Calculated properties

compound & symmetry & system & theory & remark & result & observed \\
\hline
ZrRu$_{3}$Ga$_{2}$ & P$\bar{3}$m1 & - & r2SCAN & - & bulk elastic modulus 213 GPa & - \\
NiAl2 & I4/mcm & - & r2SCAN & - & CIE 1976 lightness 81; a* 9; b* coordinate in CIELAB colour space 11; C*$_{ab}$ 14 & - \\
Ba$_{2}$IrBiN & P4/mmm & - & r2SCAN+rVV10 & - & unscreened intraband plasma energy 4.13 eV; smallest principal Drude plasma energy ħω_p 1.44 eV; lowest volume plasmon energy E$_{p}$ 7.79 eV; solar-weighted absorptance of an optically thick sample 51 %; spectral extent of optical hyperbolicity 0.64 eV & - \\
V$_{2}$O$_{5}$ (vanadium pentoxide) & C2/m & at 600 kelvin & r2SCAN+rVV10 & - & frequency at 50% cumulative lattice thermal conductivity 90 cm⁻¹; frequency at 90% cumulative lattice thermal conductivity 597 cm⁻¹ & - \\
ZnMn$_{2}$SiS$_{5}$ & C2 & - & r2SCAN+rVV10 & - & D$_{calc}$ 3.20 g/cm³; energy above the convex hull of competing phases 27 meV atom⁻¹; cohesive energy E$_{c}$ 4.15 eV/atom & - \\
Y4Al2O9 & P21/c & Al vacancy, site 4e at 0.09 0.68 0.38, in the growth that favours it most & r2SCAN with HSE06 band edges & - & E$_{f}$(q = -3, E$_{F}$ = E$_{VBM}$) 12.07 eV & - \\
Ba$_{6}$AlSbP & P$\bar{6}$ & - & r2SCAN & - & E$_{form}$ -0.7 eV/atom & - \\
P63/mmc Co(0001) on Pmc21 InGaN2(010) [wurtzite (10-10)] & - & - & r2SCAN+rVV10 & this method failed a lab check: work of separation & work of separation (WoS) 2.50 J/m^2 & - \\
Ni$_{3}$TiSb$_{2}$(PO$_{4}$)$_{6}$ & R3 & - & r2SCAN+U & - & magnitude of the Ni spin magnetic moment with spin-orbit coupling 1.71 Bohr magnetons; total spin moment (SOC included) 2.00 μB per formula unit & - \\
ScKSnS4 & Imma & - & PBEsol & - & bulk elastic modulus 51 GPa & - \\
K$_{2}$PbO$_{3}$ (potassium plumbate) & Cmc2$_{1}$ & - & r2SCAN & - & dimensionless Fröhlich coupling strength for electrons 2.25; polaronic binding energy of a conduction electron 103 meV; electron polaron mass 0.79 m0; hole polaron coupling constant (Froehlich alpha) 9.41; effective longitudinal optical phonon frequency 45 meV & - \\
Mg3Zn4Al2 & C2/m & - & r2SCAN & - & mean Bader basin volume V$_{Bader}$ of Mg 6.4 Å³; mean Bader basin volume V$_{Bader}$ of Zn 24.3 Å³; mean Bader basin volume V$_{Bader}$ of Al 19.6 Å³ & - \\
Rb2ZrCl4Br2 & C2/m & (010) surface, 7.2 Å film & r2SCAN+SOC & - & E$_{vac}$ − E$_{VBM}$ 7.2 eV & - \\
BaZn$_{2}$Ge$_{2}$ & I4/mmm & - & r2SCAN & - & bulk elastic modulus 59 GPa & - \\
ZnZr & P$\bar{3}$m1 & - & r2SCAN & - & D$_{calc}$ 6.597 g/cm³; average distance from each atom to its closest neighbor 2.795 Å; unit-cell parameter a 3.172 Å; unit-cell parameter c 9.046 Å; average of the 12 shortest interatomic distances from the Zn site 2.984 Å & - \\
MnS$_{2}$ (manganese disulfide) & R$\bar{3}$m & - & HSE06 & - & largest atomic spin magnetic moment 3.435 Bohr magnetons & MnS2 (Pa-3): ordered moment 5 μB (for Mn, 4.2 K) \\
CN & Pnnm & - & PBEsol & - & lowest q = 0 optical phonon frequency ν$_{opt}$ (minus sign if imaginary) 290.0 cm⁻¹; mean clamped-ion dielectric constant 5.290; directionally averaged long-wavelength refractive index 2.300 & CN (Pbca): refractive index 1.462 (film, at 670 nm, 100 K, two-laser interferometry) \\
La7AuBr12 & P-1 & - & r2SCAN+rVV10 & - & volume 35 Å³/atom & - \\
Mn(HSO4)2 & P21/c & - & r2SCAN+U & - & Pugh ratio (K/G) 1.79; longitudinal wave velocity 4.54 km/s; shear-wave speed c$_{s}$ 2.57 km/s; average sound velocity 2.85 km/s; Debye temperature 370 K; minimum lattice thermal conductivity κ$_{min}$ 1.0 W m-1 K-1 & - \\
Tl$_{4}$Pr$_{3}$DyS$_{8}$ & R$\bar{3}$m & - & r2SCAN+rVV10 & - & S 3p-band center vs. VBM (occupied states) -2.43 eV & - \\
SrCaZnP$_{2}$ & Cmc2$_{1}$ & - & r2SCAN shifted to the HSE06 gap & - & calculated absorption onset energy minus bandgap 0.33 eV; direct absorption onset at α = 10 μm⁻¹ 2.76 eV; linear absorption coefficient (direct transitions, 589 nm) 2.4 per μm; ideal solar cell efficiency η (thickness L = 0.5 μm, direct absorption) 19.2 % & - \\
FeTaO4 & Pbcn & - & r2SCAN+U & - & E(VB) − E(VB−1) in the spin channel of the valence-band maximum 0.00 eV & - \\
C13H16N2O9 & P21 & - & r2SCAN+rVV10 & - & energy above the convex hull 203 meV atom⁻¹; cohesive energy E$_{c}$ 4.84 eV/atom; D$_{calc}$ 1.67 g/cm³ & - \\
KLi2VO4 & I-42m & - & SOGGA11 & doubtful: it relaxed to a cell whose proportions differ from the given one's by over 8%; without LO-TO splitting & highest optical phonon frequency at Γ 788 cm⁻¹ & - \\
Ba$_{2}$TaO$_{3}$N & Immm & - & r2SCAN & - & volume 16 Å³/atom & - \\
Ba$_{2}$CuAg$_{3}$Sb$_{4}$ & P$\bar{4}$m2 & - & r2SCAN+rVV10 & - & average Bader charge of Ba 1.31 e; average Bader charge of Cu 0.00 e; average Bader charge of Ag -0.27 e; average Bader charge of Sb -0.45 e & - \\
SrCaO2 & P4/mmm & - & r2SCAN+D4 & - & static relative permittivity 24 & - \\
In$_{2}$Ga$_{2}$As$_{3}$Sb & Amm2 & - & PBEsol & - & volume 27 Å³/atom & - \\
Fr2Rh3S4 & Fmmm & - & r2SCAN+rVV10 & - & magnetization 0.15 T & - \\
La$_{2}$Rh$_{3}$ZnGa$_{4}$ & P$\bar{4}$m2 & - & r2SCAN & - & Im ε$_{inter}$ at ħω = 3 eV 9.0; Im ε$_{inter}$ at ħω = 5 eV 6.3 & - \\
NaEuAs$_{2}$O$_{7}$ & C2 & - & r2SCAN & - & electric field gradient V$_{zz}$ at Na 1.44 ×10²¹ V/m²; EFG asymmetry (Na) 0.33; Na NQCC (absolute value) 3.62 MHz; highest Na NQR frequency 1.84 MHz; electric field gradient V$_{zz}$ at As 13.4 ×10²¹ V/m²; EFG asymmetry (As) 0.07 & - \\
MoOBr4 & P1 & - & rev-vdW-DF2 & - & calculated energy band gap 0.5 eV & - \\